Computed values

With HSE06+D3, we obtain for manganese(II) tungstate in P2/c (remark: D3 may have made this false) a μ_spin(Mn) of 4.17 Bohr magnetons. When it is measured, the ordered moment is 4.5 μB (wolframite, monoclinic P2/c, for Mn, 9 K, neutron diffraction).